Computed values

* Y3Fe2Co6Ni (space group R-3m): PBEsol+DMFT Sommerfeld coefficient γ 161.5 mJ/(mol K²)
* Ti4S5Se2Te (space group P3m1), in the Mo4S5Se2Te lattice: PBEsol+DMFT Sommerfeld coefficient γ 30.61 mJ/(mol K²)
* NiTa5 (space group P4/mmm): PBEsol+DMFT Sommerfeld coefficient γ 19.086 mJ/(mol K²)
* NiCuS2 (space group P63/mmc): PBEsol+DMFT Sommerfeld coefficient γ 7.220 mJ/(mol K²)
* Ti6GaSi (space group Pm-3): PBEsol+DMFT Sommerfeld coefficient γ 33.704 mJ/(mol K²)
* Al2TiSi (space group Cmcm): PBEsol+DMFT Sommerfeld coefficient γ 3.592 mJ/(mol K²)
* LaNi2 (space group Fd-3m), on the lattice of LaRh2: PBEsol+DMFT Sommerfeld coefficient γ 4.086 mJ/(mol K²) [measured: unstrained LaNi2 (phase not stated): Sommerfeld coefficient = 12.519 mJ/(mol K²) (low-temperature heat capacity)]
* W2TiCN2 (space group Cm): PBEsol+DMFT Sommerfeld coefficient γ 1.098 mJ/(mol K²)
* Tl2MoBr5I (space group I4mm): PBEsol+DMFT Sommerfeld coefficient γ 107.28 mJ/(mol K²)
* CoMnS2 (space group P-4m2), isolated sheet, 3 monolayers: PBEsol+DMFT Sommerfeld coefficient γ 12.360 mJ/(mol K²)
* RhPtB2 (space group I-4m2), P = 3 GPa: PBEsol+DMFT Sommerfeld coefficient γ 5.360 mJ/(mol K²)
* nickel germanide (NiGe) (space group P213): PBEsol+DMFT Sommerfeld coefficient γ 1.104 mJ/(mol K²)
* TlPd2Pt (space group C2/m): PBEsol+DMFT Sommerfeld coefficient γ 6.444 mJ/(mol K²)
* Ga3Co2Zr3 (space group P-62m): PBEsol+DMFT Sommerfeld coefficient γ 12.816 mJ/(mol K²)
* LiFeP (space group P4/nmm), at 1.5 GPa: PBEsol+DMFT Sommerfeld coefficient γ 5.076 mJ/(mol K²) [measured: LiFeP (P4/nmm): Sommerfeld coefficient = 16.08 mJ/(mol K²) (at low temperatures, from the heat capacity above Tc, on a polycrystal)]
* NiInO2 (space group C2/m): PBEsol+DMFT Sommerfeld coefficient γ 26.424 mJ/(mol K²)